First-principles data

Calculations on O4TiW (space group P2/m) with r2SCAN+U yield an isochoric heat capacity C_V at T = 50 K of 14.4 J/(mol K), an isochoric heat capacity C_V at T = 100 K of 42.0 J/(mol K), an isochoric heat capacity C_V at T = 200 K of 88.2 J/(mol K), an isochoric heat capacity C_V at T = 298 K of 112.8 J/(mol K), an isochoric heat capacity C_V at T = 600 K of 138.6 J/(mol K) and an isochoric heat capacity C_V at T = 1000 K of 145.2 J/(mol K).
With r2SCAN, we obtain for FePTi2 (space group P21/m) an E_hull of 180 meV/atom, an E_coh of 5.06 eV/atom, a density of states at the Fermi energy of 0.56 per eV per atom, an unrenormalized Sommerfeld coefficient γ_0 of 5.28 mJ/(mol K²) and a theoretical density of 5.36 g cm⁻³.
Calculations on CoGa5Yb (space group P4/mmm) with r2SCAN yield an E_hull of 0.0 meV/atom, an E_coh of 3.41 eV/atom, a density of states at the Fermi energy of 0.39 per eV per atom, an unrenormalized Sommerfeld coefficient γ_0 of 6.44 mJ/(mol K²), a theoretical density of 8.33 g cm⁻³ and a formation energy with SOC of -0.429 eV/atom. Measurements on CoGa5Yb (P4/mmm) find a Sommerfeld coefficient of 11.2 mJ/(mol K²) (on a single crystal).
Calculations on CaCrF4 (space group I4/mcm) with r2SCAN+U yield an isochoric heat capacity C_V at T = 50 K of 20.4 J/(mol K), an isochoric heat capacity C_V at T = 100 K of 61.8 J/(mol K), an isochoric heat capacity C_V at T = 200 K of 109.8 J/(mol K), an isochoric heat capacity C_V at T = 298 K of 128.4 J/(mol K), an isochoric heat capacity C_V at T = 600 K of 143.4 J/(mol K) and an isochoric heat capacity C_V at T = 1000 K of 147.6 J/(mol K).
With r2SCAN, we obtain for HfN4Zr3 (space group R-3m) an E_hull of 33 meV/atom, an E_coh of 7.25 eV/atom, a density of states at the Fermi energy of 0.30 per eV per atom, an unrenormalized Sommerfeld coefficient γ_0 of 5.76 mJ/(mol K²), a theoretical density of 8.83 g cm⁻³ and a formation energy with SOC of -1.927 eV/atom.
Calculations on the (110) surface of CoAg3Zn4 (space group P4/mmm) (6.0 Å film) with PBEsol+DMFT yield a γ of 24.792 mJ/(mol K²).
Calculations on Ca2Co12P7 (space group P-6) with r2SCAN yield an E_hull of 0.0 meV/atom, an E_coh of 4.66 eV/atom, a density of states at the Fermi energy of 0.23 per eV per atom, an unrenormalized Sommerfeld coefficient γ_0 of 11.3 mJ/(mol K²) and a theoretical density of 6.72 g cm⁻³.
With r2SCAN, we obtain for YZn17Zr (space group R3m) an E_hull of 3 meV/atom, an E_coh of 2.07 eV/atom, a density of states at the Fermi energy of 0.18 per eV per atom, an unrenormalized Sommerfeld coefficient γ_0 of 8.2 mJ/(mol K²) and a theoretical density of 7.50 g cm⁻³.
With r2SCAN, we obtain for MoNb14Rh (space group P4/mmm) an E_hull of 3 meV/atom, an E_coh of 6.42 eV/atom, a density of states at the Fermi energy of 0.97 per eV per atom, an unrenormalized Sommerfeld coefficient γ_0 of 36.5 mJ/(mol K²) and a theoretical density of 8.90 g cm⁻³.
With r2SCAN, we obtain for MoW (space group Fd-3m) a specific heat capacity at 300 K of 0.170 J g⁻¹ K⁻¹ and an electronic contribution to the heat capacity of 0.6 J/(mol K).
With r2SCAN, we obtain for sodium metathioborate (NaBS2) (space group R-3c) an isochoric heat capacity C_V at T = 50 K of 27.2 J/(mol K), an isochoric heat capacity C_V at T = 100 K of 49.2 J/(mol K), an isochoric heat capacity C_V at T = 200 K of 69.2 J/(mol K), an isochoric heat capacity C_V at T = 298 K of 79.2 J/(mol K), an isochoric heat capacity C_V at T = 600 K of 92.4 J/(mol K) and an isochoric heat capacity C_V at T = 1000 K of 96.8 J/(mol K).
Calculations on BHf4Se5 (space group C2/m) with r2SCAN yield an E_hull of 39 meV/atom, an E_coh of 5.80 eV/atom, a density of states at the Fermi energy of 0.25 per eV per atom, an unrenormalized Sommerfeld coefficient γ_0 of 5.9 mJ/(mol K²), a theoretical density of 8.67 g cm⁻³ and a formation energy with SOC of -1.367 eV/atom.
Calculations on LaY5Au4 (space group P4/mmm) with r2SCAN yield an E_hull of 72 meV/atom, an E_coh of 4.55 eV/atom, a density of states at the Fermi energy of 0.76 per eV per atom, an unrenormalized Sommerfeld coefficient γ_0 of 17.9 mJ/(mol K²), a theoretical density of 8.87 g cm⁻³ and a formation energy with SOC of -0.748 eV/atom.
Calculations on Al11Ni12Si (space group P3) with r2SCAN, harmonic yield an upper-to-lower edge frequency ratio of the lowest phonon band gap (r2SCAN, 1 if no gap) of 1.13, a zero-point energy (r2SCAN) of 47.9 meV/atom and a r²SCAN-calculated S_vib at 298 K of 552 J/(mol K).
Calculations on the (11-20) surface of TaFeB4 (space group P6/mmm) (7.7 Å film) with PBEsol+DMFT yield a γ of 19.812 mJ/(mol K²).
Calculations on Ag6HfMg3Ti2 (space group Cmmm) (-1% [100] uniaxial strain) with PBEsol+DMFT yield a γ of 37.40 mJ/(mol K²).
Calculations on Al2Co7 (space group P-3m1) with PBEsol+DMFT yield a γ of 227.88 mJ/(mol K²).
With r2SCAN, we obtain for B2GaNi6 (space group Immm) an E_hull of 51 meV/atom, an E_coh of 5.06 eV/atom, a density of states at the Fermi energy of 0.41 per eV per atom, an unrenormalized Sommerfeld coefficient γ_0 of 8.64 mJ/(mol K²) and a theoretical density of 8.51 g cm⁻³.
Calculations on glassy Se52Si40Te8 with r2SCAN+rVV10 (remark: a learned potential made the glass) yield a vibrational entropy at 300 K of 4.05 k_B per atom and a zero-point vibrational energy of 40.6 meV/atom.
With r2SCAN, we obtain for BS2Y3 (space group Fddd) an E_hull of 23 meV/atom, an E_coh of 5.79 eV/atom, a density of states at the Fermi energy of 0.19 per eV per atom, an unrenormalized Sommerfeld coefficient γ_0 of 2.70 mJ/(mol K²) and a theoretical density of 4.53 g cm⁻³.
Calculations on PtS7Ta2 (space group C2/m) with r2SCAN+rVV10 yield an E_hull of 37 meV/atom, an E_coh of 5.30 eV/atom, a density of states at the Fermi energy of 0.08 per eV per atom, an unrenormalized Sommerfeld coefficient γ_0 of 1.9 mJ/(mol K²), a theoretical density of 6.59 g cm⁻³ and a formation energy with SOC of -0.857 eV/atom.
Calculations on AgCa12Sr3 (space group P4/mmm) with r2SCAN yield an E_hull of 73 meV/atom, an E_coh of 2.05 eV/atom, a density of states at the Fermi energy of 1.17 per eV per atom, an unrenormalized Sommerfeld coefficient γ_0 of 44.3 mJ/(mol K²) and a theoretical density of 2.07 g cm⁻³.
Calculations on HfIrPdZr (space group F-43m) with r2SCAN yield an E_hull of 71 meV/atom, an E_coh of 6.62 eV/atom, a density of states at the Fermi energy of 0.76 per eV per atom, an unrenormalized Sommerfeld coefficient γ_0 of 7.20 mJ/(mol K²), a theoretical density of 13.16 g cm⁻³ and a formation energy with SOC of -0.807 eV/atom.
With r2SCAN+U, we obtain for AgCu7F12 (space group R-3) an E_hull of 95 meV/atom, a density of states at the Fermi energy of 0.53 per eV per atom, an unrenormalized Sommerfeld coefficient γ_0 of 25.0 mJ/(mol K²) and a theoretical density of 5.56 g cm⁻³.